DFT results

| Compound | Space group | Case | experiment | Functional | Result |
|---|---|---|---|---|---|
| zincite (zinc oxide) | - | +2.25% uniaxial strain along [0001] | unstrained ZnO (P63mc): volume 11.90 Å³/atom (298 K, diffraction) | DFT (PBEsol) | volume per atom 12 Å^3/atom |
| Zr₂ZnN | Cmcm | - | - | r²SCAN+rVV10 | volume per atom 15 Å^3/atom |
| lithium yttrium iodide (Li₃YI₆) | C2 | - | - | hybrid DFT (HSE06) | calculated minimum vertical gap between the valence and conduction bands 4.11 eV |
| MoCoCu2 | P4mm | - | - | DFT (LDA) | electronic density of states near the Fermi level (within about 0.2 eV) 0.730 states/eV per atom; average v_F 3.182 10⁵ m/s |
| BaMn₂Bi₂ | P3̄m1 | - | BaMn2Bi2 (ThCr2Si2-type, I4/mmm): ordered moment 3.83 μB (single crystal, for Mn, 4 K, single-crystal neutron diffraction) | DFT (r2SCAN) | maximum local magnetic moment 4.37 μB; magnetisation μ_0M 0.00 T; FM stabilisation energy against the most favourable competing order -173 meV per magnetic atom |
| Li₂PtGa | F4̄3m | - | - | LAK | electronic density of states near the Fermi level (within about 0.2 eV) 0.322 states/eV per atom; average v_F 9.132 10⁵ m/s |
| La₂RuAlSi | Imm2 | - | - | DFT (r2SCAN) | ρ 6.45 g/cm^3; energy relative to competing phases 157 meV atom⁻¹; energy of cohesion 5.02 eV per atom; D(E_F) 0.85 per eV per atom |
| RhZnGa₂ | P4₂/mnm | - | - | DFT (r2SCAN) | ρ 7.42 g/cm^3; energy relative to competing phases 4 meV atom⁻¹; energy of cohesion 3.57 eV per atom; D(E_F) 0.20 per eV per atom |